Simulation summary

Calculations on AuRhTe4 (P2/m) with r2SCAN+rVV10 yield a real dielectric function ε<sub>1</sub>(633 nm) of 8.6 and an imaginary dielectric function ε<sub>2</sub>(633 nm) of 26. Calculations on Ni<sub>5</sub>MnP (P4/mmm, #123) with PBEsol+DMFT yield a largest local d moment surviving at long times in the paramagnet of 3.642 μ_B and an instantaneous d-shell moment (maximum over sites) of 3.783 μ_B. Calculations on Rb3AsBr6 (P21/c) with r2SCAN+rVV10 yield a CBM effective mass of 1.90 m_0. Calculations on V<sub>2</sub>SnBaO<sub>8</sub> (P-3, #147) with r2SCAN meta-GGA yield a V<sub>zz</sub> at the V nucleus of 0.48 ×10²¹ V/m², an asymmetry parameter of the electric field gradient at V of 0.00, a magnitude of C<sub>Q</sub>(V) of 0.602 MHz and a highest nuclear quadrupole resonance frequency of vanadium of 0.129 MHz. Calculations on IrLiRb<sub>2</sub>Cl<sub>6</sub> (I4/m, #87) with PET-MAD-S 1.6 (machine-learned potential) (remark: doubtful) yield a min. optical phonon freq. at Γ (imag. as negative) of 35.62 cm^-1. Calculations on an O vacancy (V<sub>O</sub>) in Rb<sub>2</sub>SbB<sub>3</sub>O<sub>8</sub> (P2<sub>1</sub>/c, #14) (4e Wyckoff site, (x, y, z) = (0.05, 0.65, 0.71)) with HSE06 hybrid DFT yield a charge-state transition level (+/2+) referenced to the VBM of 2.28 eV, a charge-state transition level (+/2+) under the CBM of 3.39 eV, a charge-state transition level (0/+) referenced to the VBM of 2.41 eV and a donor ionization energy (0/+) of 3.26 eV. Calculations on YbNaS<sub>2</sub> (R-3m, #166) with rev-vdW-DF2 yield an enthalpy of formation of -1.67 eV atom⁻¹. Calculations on Ga<sub>2</sub>Co<sub>4</sub>FeMn (R3m, #160) with DFT (PBEsol) yield an average volume per atom of 11.2 Å³/atom. With HSEsol, we obtain for ordered VMo<sub>0.5</sub>W<sub>0.5</sub> (Pmmm, #47) a density of states within about 0.4 eV of the Fermi energy of 0.728 states/eV per atom, an ω<sub>max</sub>(Γ) of the simulation cell of 321.2 cm^-1 and an energy of mixing ΔE<sub>mix</sub> (reference states: VMo and VW, both in space group Cmmm) of 0.634 meV/atom. With r2SCAN meta-GGA, we obtain for Mo<sub>2</sub>Nb<sub>3</sub>Hf (P4/mmm, #123) a real dielectric function ε<sub>1</sub>(633 nm) of -4.9 and an imaginary dielectric function ε<sub>2</sub>(633 nm) of 33. With Boltzmann equation in r2SCAN+rVV10, we obtain for zinc-blende CdTe (F-43m) a relative coherence contribution to the lattice thermal conductivity at 300 K (BTE, r2SCAN) of 1.63 %, a highest-to-lowest directional ratio of lattice thermal conductivity κ<sub>l</sub> at 300 K obtained by solving the BTE with r2SCAN force constants of 1.00, a smallest eigenvalue of the κ<sub>L</sub> tensor at 300 K (r2SCAN-BTE) of 5.52 W/(m K), an average frequency-normalised phonon linewidth at 300 K (Boltzmann transport, r2SCAN) of 2.69 % and a directionally averaged lattice thermal conductivity κ<sub>L</sub> at 300 K from the r2SCAN phonon BTE of 5.52 W/(m K). Experimentally, CdTe (F-43m) has a thermal conductivity of 6.28 W/(m K) (lattice part). Calculations on Cu<sub>3</sub>PdLa<sub>4</sub> (Pmm2, #25) with r2SCAN meta-GGA yield a magnetization of 0.016 T and a spin polarisation at the Fermi level of -1 %. With PBEsol+DMFT, we obtain for Ti<sub>2</sub>LaKO<sub>6</sub> (C2/m, #12) a largest local d moment surviving at long times in the paramagnet of 0.034 μ_B and an instantaneous d-shell moment (maximum over sites) of 1.202 μ_B. With PBEsol+DMFT at 600 K with a fixed double counting, paramagnetic, we obtain for Mn<sub>4</sub>LiC<sub>3</sub> (P4/mmm, #123) (double counting: fixed, bands: pbesol, kelvin: 600) a DMFT spectral gap in the paramagnetic state of 0.0 eV, an effective mass enhancement from dynamical mean-field theory of 2.31, a γ per formula unit (DMFT) of 53.2 mJ/(mol K²), a DMFT long-time local moment along one axis in the paramagnetic state, maximum over sites of 1.02 μ_B and a maximum instantaneous local moment along a single axis (DMFT) of 2.17 μ_B. Calculations on Ga<sub>3</sub>Ag<sub>2</sub>Mg<sub>4</sub> (C2/m, #12) with r2SCAN meta-GGA yield an orbital-resolved DOS at E<sub>F</sub> for Ag 4d (eV⁻¹ per Ag atom) of 0.049, an orbital-resolved DOS at E<sub>F</sub> for Ga 4s (eV⁻¹ per Ga atom) of 0.094 and an orbital-resolved DOS at E<sub>F</sub> for Ga 4p (eV⁻¹ per Ga atom) of 0.44. With r2SCAN with HSE06 band edges, we obtain for a Mg atom occupying an Y lattice site (Mg<sub>Y</sub>) in orthorhombic perovskite ScYO<sub>3</sub> (at the chemical potential limit most favorable to the defect) a formation energy with the Fermi level at midgap of -0.18 eV. With HSE06 with spin–orbit coupling, we obtain for hole carriers in U<sub>2</sub>K<sub>2</sub>O<sub>7</sub> (P2<sub>1</sub>/c, #14) a thermoelectric power (TEP) at 900 K with doping of 1e+18 per cubic centimetre of 763 μV K⁻¹, a thermoelectric power (TEP) at 900 K with doping of 1e+19 per cubic centimetre of 565 μV K⁻¹, a thermoelectric power (TEP) at 900 K with doping of 1e+20 per cubic centimetre of 367 μV K⁻¹ and a thermoelectric power (TEP) at 900 K with doping of 1e+21 per cubic centimetre of 171 μV K⁻¹. With r2SCAN meta-GGA, we obtain for SnAl<sub>5</sub>SrBa<sub>4</sub> (P-6m2, #187) a shear modulus of elasticity of 23.2 GPa, a Young's modulus E of 56.6 GPa, a lateral contraction ratio ν of 0.22, a D<sub>calc</sub> of 4.25 g/cm^3, an inverse volume compressibility of 33.4 GPa and a universal anisotropy factor A<sub>U</sub> of 0.03. Calculations on PdMnZr<sub>2</sub> (P4/mmm, #123) with r2SCAN meta-GGA yield a V<sub>zz</sub> at the Zr nucleus of -1.89 ×10²¹ V/m², an asymmetry parameter of the electric field gradient at Zr of 0.00, a magnitude of C<sub>Q</sub>(Zr) of 8.04 MHz, a highest nuclear quadrupole resonance frequency of zirconium of 2.41 MHz, a V<sub>zz</sub> at the Mn nucleus of -0.73 ×10²¹ V/m² and an asymmetry parameter of the electric field gradient at Mn of 0.00. With r2SCAN meta-GGA, we obtain for NpCaSr<sub>2</sub>N<sub>4</sub> (Fmm2, #42) a CBM effective mass of 4.10 m_0. Calculations on Na2Cu2Si4O11·2H2O (P-1) with r2SCAN meta-GGA yield a shear modulus of elasticity of 36.5 GPa, a Young's modulus E of 93.5 GPa, a lateral contraction ratio ν of 0.28, a D<sub>calc</sub> of 3.05 g/cm^3, an inverse volume compressibility of 66.1 GPa and a universal anisotropy factor A<sub>U</sub> of 2.1. Calculations on ZnRu<sub>2</sub>Zr (P4/mmm, #123) with DFT (PBEsol) yield a second-order elastic constant C<sub>13</sub> of 182.4 GPa, a second-order elastic constant C<sub>33</sub> of 241.3 GPa, a second-order elastic constant C<sub>44</sub> of 105.2 GPa, a ν (Hill average) of 0.344, an isotropic aggregate V<sub>P</sub> of 5.430 km/s and a S-wave velocity of the polycrystalline material of 2.647 km/s. Calculations on Sr2Pt6GeP (Pmmn) with r2SCAN meta-GGA yield a real dielectric function ε<sub>1</sub>(633 nm) of 0.77 and an imaginary dielectric function ε<sub>2</sub>(633 nm) of 15. Calculations on Zn2Sc2O5 (R3m) (at 600 K) with r2SCAN meta-GGA yield an a-axis phonon thermal conductivity κ<sub>ph</sub> of 5.6 W/(m K), a lattice thermal conductivity along the b axis of 5.6 W/(m K) and a c-axis phonon thermal conductivity k<sub>ph</sub> of 4.0 W/(m K). With DD-r2SCANH, we obtain for RhRbCs<sub>2</sub>F<sub>6</sub> (R-3, #148) a calculated direct band gap of 8.077 eV. Calculations on Au<sub>2</sub>LaO<sub>4</sub> (I4<sub>1</sub>/a, #88) with r2SCAN meta-GGA yield an energy offset ΔE to the next same-spin valence band of 1.13 eV. With r2SCAN meta-GGA, we obtain for Ba3Hf2O7 (I4/mmm) an enthalpy of formation of -3.61 eV atom⁻¹. With r2SCAN+rVV10, we obtain for C16H12O2S9 (P-1) a carbon 2p occupation number per atom of 2.5, an occupied C 2p band centre relative to the VBM of -6.61 eV, a hydrogen 1s occupation number per atom of 0.6, an occupied H 1s band centre relative to the VBM of -7.30 eV, an oxygen 2p occupation number per atom of 4.3 and an occupied O 2p band centre relative to the VBM of -6.00 eV. Calculations on Sr3ZnCoO6 (C2/c) with r2SCAN+U yield a nearest-neighbour Co–O distance of 1.89 Å, a nearest-neighbour Zn–O distance of 2.12 Å and a nearest-neighbour Sr–O distance of 2.50 Å. Calculations on Ir<sub>3</sub>ZrSc<sub>2</sub> (P4/mmm, #123) with r2SCAN meta-GGA yield a real dielectric function ε<sub>1</sub>(633 nm) of -4.8 and an imaginary dielectric function ε<sub>2</sub>(633 nm) of 17. Calculations on YNaS<sub>2</sub> (I4<sub>1</sub>/amd, #141) with r2SCAN meta-GGA yield an average volume per atom of 22.2 Å³/atom. In experiments on YNaS2 (R-3m), the volume is 22.49 Å³/atom (302 K, diffraction). Calculations on the (001) PdHfGe surface (P2<sub>1</sub>/m, #11) (Pd-terminated, with Ge and Hf beneath) with r2SCAN meta-GGA yield a WF of 4.37 eV.